{"formula": "BaLa2Mn2O7", "sg": "I4/mmm, tetragonal", "xc": "r2SCAN+U", "E_above_hull [meV atom⁻¹]": 2, "total DOS at the Fermi energy [per eV per atom]": 0.08, "γ_band [mJ/(mol K²)]": 2.3, "density [g/cm3]": 6.57}
{"formula": "Sr2Ag3In4Al", "sg": "P-4m2, tetragonal", "xc": "r2SCAN", "E_above_hull [meV atom⁻¹]": 53, "energy of cohesion [eV atom⁻¹]": 2.88, "total DOS at the Fermi energy [per eV per atom]": 0.42, "γ_band [mJ/(mol K²)]": 9.9, "density [g/cm3]": 6.49}
{"formula": "MoFe3", "sg": "Pm-3n, cubic", "xc": "r2SCAN", "E_above_hull [meV atom⁻¹]": 157, "energy of cohesion [eV atom⁻¹]": 4.75, "total DOS at the Fermi energy [per eV per atom]": 0.24, "γ_band [mJ/(mol K²)]": 2.28, "density [g/cm3]": 8.64}
{"formula": "Cu3Al", "sg": "Immm, orthorhombic", "xc": "r2SCAN", "E_above_hull [meV atom⁻¹]": 2, "energy of cohesion [eV atom⁻¹]": 4.01, "total DOS at the Fermi energy [per eV per atom]": 0.30, "γ_band [mJ/(mol K²)]": 2.84, "density [g/cm3]": 7.50}
{"formula": "Sc2Bi", "sg": "I4/mmm, tetragonal", "xc": "r2SCAN", "E_above_hull [meV atom⁻¹]": 29, "energy of cohesion [eV atom⁻¹]": 4.08, "total DOS at the Fermi energy [per eV per atom]": 0.70, "γ_band [mJ/(mol K²)]": 4.98, "density [g/cm3]": 6.66, "formation energy per atom including spin-orbit coupling [eV atom⁻¹]": -0.598}
{"formula": "ZrRuGa", "sg": "P-62m, hexagonal", "xc": "r2SCAN", "E_above_hull [meV atom⁻¹]": 0.0, "energy of cohesion [eV atom⁻¹]": 5.65, "total DOS at the Fermi energy [per eV per atom]": 0.27, "γ_band [mJ/(mol K²)]": 1.95, "density [g/cm3]": 8.81}
{"formula": "Mg2Ag2Ga3", "sg": "C2/m", "xc": "r2SCAN", "E_above_hull [meV atom⁻¹]": 60, "energy of cohesion [eV atom⁻¹]": 2.60, "total DOS at the Fermi energy [per eV per atom]": 0.26, "γ_band [mJ/(mol K²)]": 4.34, "density [g/cm3]": 6.10}
{"formula": "Sc6As2Te3S", "sg": "C2/m, monoclinic", "xc": "r2SCAN", "E_above_hull [meV atom⁻¹]": 46, "energy of cohesion [eV atom⁻¹]": 4.88, "total DOS at the Fermi energy [per eV per atom]": 0.44, "γ_band [mJ/(mol K²)]": 12.5, "density [g/cm3]": 5.16, "formation energy per atom including spin-orbit coupling [eV atom⁻¹]": -1.567}
{"formula": "VRuRh6", "sg": "P4/mmm, tetragonal", "xc": "r2SCAN", "E_above_hull [meV atom⁻¹]": 59, "energy of cohesion [eV atom⁻¹]": 5.61, "total DOS at the Fermi energy [per eV per atom]": 0.90, "γ_band [mJ/(mol K²)]": 16.96, "density [g/cm3]": 11.7}
{"formula": "TaRhIrPd", "sg": "Pmmm, orthorhombic", "xc": "r2SCAN", "E_above_hull [meV atom⁻¹]": 68, "energy of cohesion [eV atom⁻¹]": 6.72, "total DOS at the Fermi energy [per eV per atom]": 0.75, "γ_band [mJ/(mol K²)]": 7.04, "density [g/cm3]": 16.34, "formation energy per atom including spin-orbit coupling [eV atom⁻¹]": -0.564}
{"formula": "CaAgAu2Ga2", "sg": "P-3m1, trigonal", "xc": "r2SCAN", "E_above_hull [meV atom⁻¹]": 18, "energy of cohesion [eV atom⁻¹]": 3.40, "total DOS at the Fermi energy [per eV per atom]": 0.30, "γ_band [mJ/(mol K²)]": 4.32, "density [g/cm3]": 9.61, "formation energy per atom including spin-orbit coupling [eV atom⁻¹]": -0.499}
{"formula": "BaPdCuSn2", "sg": "P4/nmm", "xc": "r2SCAN", "E_above_hull [meV atom⁻¹]": 48, "energy of cohesion [eV atom⁻¹]": 3.86, "total DOS at the Fermi energy [per eV per atom]": 0.49, "γ_band [mJ/(mol K²)]": 5.80, "density [g/cm3]": 7.53, "formation energy per atom including spin-orbit coupling [eV atom⁻¹]": -0.548}
{"formula": "Ba2ScBi2", "sg": "Ibam", "xc": "r2SCAN+rVV10", "E_above_hull [meV atom⁻¹]": 38, "energy of cohesion [eV atom⁻¹]": 3.76, "total DOS at the Fermi energy [per eV per atom]": 0.26, "γ_band [mJ/(mol K²)]": 3.00, "density [g/cm3]": 6.14, "formation energy per atom including spin-orbit coupling [eV atom⁻¹]": -0.989}
{"formula": "UMn2Ge2", "sg": "I4/mmm, tetragonal", "xc": "r2SCAN", "E_above_hull [meV atom⁻¹]": 0.0, "energy of cohesion [eV atom⁻¹]": 4.34, "total DOS at the Fermi energy [per eV per atom]": 0.67, "γ_band [mJ/(mol K²)]": 7.90, "density [g/cm3]": 8.97, "formation energy per atom including spin-orbit coupling [eV atom⁻¹]": -0.402, "lab value": "Sommerfeld coefficient 31 mJ/(mol K²) (from 2 to 20 K, from the heat capacity, on a single crystal)"}
{"formula": "LaScNi10", "sg": "Pmmm, orthorhombic", "xc": "r2SCAN", "E_above_hull [meV atom⁻¹]": 13, "energy of cohesion [eV atom⁻¹]": 4.78, "total DOS at the Fermi energy [per eV per atom]": 0.72, "γ_band [mJ/(mol K²)]": 20.4, "density [g/cm3]": 8.05}
{"formula": "BaZnAl2", "sg": "R3m, rhombohedral", "xc": "r2SCAN", "E_above_hull [meV atom⁻¹]": 91, "energy of cohesion [eV atom⁻¹]": 2.87, "total DOS at the Fermi energy [per eV per atom]": 0.49, "γ_band [mJ/(mol K²)]": 4.60, "density [g/cm3]": 4.09}
{"formula": "Zr3Mn2Ga", "sg": "P4/mmm, tetragonal", "xc": "r2SCAN", "E_above_hull [meV atom⁻¹]": 142, "energy of cohesion [eV atom⁻¹]": 4.60, "total DOS at the Fermi energy [per eV per atom]": 0.58, "γ_band [mJ/(mol K²)]": 8.16, "density [g/cm3]": 6.65}
{"formula": "ZrVFe", "sg": "Imma, orthorhombic", "xc": "r2SCAN", "E_above_hull [meV atom⁻¹]": 0.0, "energy of cohesion [eV atom⁻¹]": 5.12, "total DOS at the Fermi energy [per eV per atom]": 0.69, "γ_band [mJ/(mol K²)]": 4.89, "density [g/cm3]": 6.94}
{"formula": "Hf3Cu4Si6", "sg": "I4/mmm, tetragonal", "xc": "r2SCAN", "E_above_hull [meV atom⁻¹]": 0.0, "energy of cohesion [eV atom⁻¹]": 5.28, "total DOS at the Fermi energy [per eV per atom]": 0.21, "γ_band [mJ/(mol K²)]": 6.5, "density [g/cm3]": 8.38, "formation energy per atom including spin-orbit coupling [eV atom⁻¹]": -0.459}
{"formula": "HfNb3C2As2", "sg": "P3m1, trigonal", "xc": "r2SCAN", "E_above_hull [meV atom⁻¹]": 4, "energy of cohesion [eV atom⁻¹]": 6.68, "total DOS at the Fermi energy [per eV per atom]": 0.24, "γ_band [mJ/(mol K²)]": 4.56, "density [g/cm3]": 8.93, "formation energy per atom including spin-orbit coupling [eV atom⁻¹]": -0.856}
{"formula": "TiVGeN", "sg": "P-3m1, trigonal", "xc": "r2SCAN", "E_above_hull [meV atom⁻¹]": 95, "energy of cohesion [eV atom⁻¹]": 5.55, "total DOS at the Fermi energy [per eV per atom]": 0.60, "γ_band [mJ/(mol K²)]": 5.60, "density [g/cm3]": 6.26}
{"formula": "La6Au2Zn", "sg": "Immm, orthorhombic", "xc": "r2SCAN", "E_above_hull [meV atom⁻¹]": 62, "energy of cohesion [eV atom⁻¹]": 3.98, "total DOS at the Fermi energy [per eV per atom]": 1.23, "γ_band [mJ/(mol K²)]": 26.01, "density [g/cm3]": 7.67, "formation energy per atom including spin-orbit coupling [eV atom⁻¹]": -0.457}
{"formula": "ZrNi2Si3", "sg": "I4/mmm, tetragonal", "xc": "r2SCAN", "E_above_hull [meV atom⁻¹]": 0.0, "energy of cohesion [eV atom⁻¹]": 5.55, "total DOS at the Fermi energy [per eV per atom]": 0.33, "γ_band [mJ/(mol K²)]": 4.62, "density [g/cm3]": 5.81}
{"formula": "Li4Gd3Pb4", "sg": "Immm, orthorhombic", "xc": "r2SCAN", "E_above_hull [meV atom⁻¹]": 0.0, "energy of cohesion [eV atom⁻¹]": 3.28, "total DOS at the Fermi energy [per eV per atom]": 0.22, "γ_band [mJ/(mol K²)]": 5.8, "density [g/cm3]": 8.49, "formation energy per atom including spin-orbit coupling [eV atom⁻¹]": -0.619}
{"formula": "Mn2Pt9Ag", "sg": "P4/mmm, tetragonal", "xc": "r2SCAN", "E_above_hull [meV atom⁻¹]": 20, "energy of cohesion [eV atom⁻¹]": 5.38, "total DOS at the Fermi energy [per eV per atom]": 0.82, "γ_band [mJ/(mol K²)]": 23.2, "density [g/cm3]": 17.98, "formation energy per atom including spin-orbit coupling [eV atom⁻¹]": -0.321}
{"formula": "AgAu2", "sg": "Cmcm, orthorhombic", "xc": "r2SCAN", "E_above_hull [meV atom⁻¹]": 3, "energy of cohesion [eV atom⁻¹]": 3.30, "total DOS at the Fermi energy [per eV per atom]": 0.25, "γ_band [mJ/(mol K²)]": 1.74, "density [g/cm3]": 15.94, "formation energy per atom including spin-orbit coupling [eV atom⁻¹]": -0.060}
{"formula": "Pt4Cu3", "sg": "C2/m, monoclinic", "xc": "r2SCAN", "E_above_hull [meV atom⁻¹]": 45, "energy of cohesion [eV atom⁻¹]": 5.04, "total DOS at the Fermi energy [per eV per atom]": 0.63, "γ_band [mJ/(mol K²)]": 10.36, "density [g/cm3]": 16.71, "formation energy per atom including spin-orbit coupling [eV atom⁻¹]": -0.117}
{"formula": "Ba2Pt4ZnGe3", "sg": "P-4m2", "xc": "r2SCAN", "E_above_hull [meV atom⁻¹]": 66, "energy of cohesion [eV atom⁻¹]": 4.78, "total DOS at the Fermi energy [per eV per atom]": 0.56, "γ_band [mJ/(mol K²)]": 13.1, "density [g/cm3]": 10.68, "formation energy per atom including spin-orbit coupling [eV atom⁻¹]": -0.766}
{"formula": "LaPtCuIn2", "sg": "P4/nmm, tetragonal", "xc": "r2SCAN", "E_above_hull [meV atom⁻¹]": 73, "energy of cohesion [eV atom⁻¹]": 4.31, "total DOS at the Fermi energy [per eV per atom]": 0.72, "γ_band [mJ/(mol K²)]": 8.50, "density [g/cm3]": 9.36, "formation energy per atom including spin-orbit coupling [eV atom⁻¹]": -0.641}
{"formula": "YScPdAu", "sg": "F-43m, cubic", "xc": "r2SCAN", "E_above_hull [meV atom⁻¹]": 78, "energy of cohesion [eV atom⁻¹]": 4.77, "total DOS at the Fermi energy [per eV per atom]": 0.70, "γ_band [mJ/(mol K²)]": 6.56, "density [g/cm3]": 8.85, "formation energy per atom including spin-orbit coupling [eV atom⁻¹]": -0.872}
{"formula": "Y2RhSi3", "sg": "P6_3/mmc, hexagonal", "xc": "r2SCAN", "E_above_hull [meV atom⁻¹]": 0.0, "energy of cohesion [eV atom⁻¹]": 5.62, "total DOS at the Fermi energy [per eV per atom]": 0.27, "γ_band [mJ/(mol K²)]": 3.78, "density [g/cm3]": 5.31}
{"formula": "Y6TeSe2S3", "sg": "C2/m", "xc": "r2SCAN", "E_above_hull [meV atom⁻¹]": 26, "energy of cohesion [eV atom⁻¹]": 5.47, "total DOS at the Fermi energy [per eV per atom]": 0.32, "γ_band [mJ/(mol K²)]": 8.9, "density [g/cm3]": 5.40, "formation energy per atom including spin-orbit coupling [eV atom⁻¹]": -2.055}